Calculated properties

Formula	Space group	Case	Functional	Remark	Result	experiment
NiS<sub>4</sub>Y<sub>5</sub>	C2/m	-	r2SCAN meta-GGA	-	unscreened plasma energy of free electrons 2.53 eV; least unscreened plasma energy over polarisations 1.79 eV; lowest plasmon 17.05 eV; plasmonic quality −ε1/ε2 at 633 nm 0.23; sunlight absorbed by an opaque piece 51 %; daylight through a 10 nm film 54 %	-
aluminium tantalate	I4<sub>1</sub>md	point defect W<sub>Ta</sub>	r2SCAN with HSE06 band edges	-	unpaired electrons (charge +1) 0.00; unpaired electrons (charge 0) 1	-
beryllium telluride	F-43m	-	DFT (PBEsol)	without LO-TO splitting	highest zone-center phonon 472 cm-1	BeTe (F-43m): highest zone-centre phonon = 461 cm⁻¹ (film, Raman scattering)
MgS2O7	P-1	neutral Mg vacancy, site 1h at 0.5 0.5 0.5, Mg-rich	r2SCAN meta-GGA	-	unrelaxed formation energy 11.57 eV; change of net moment 2 μB	-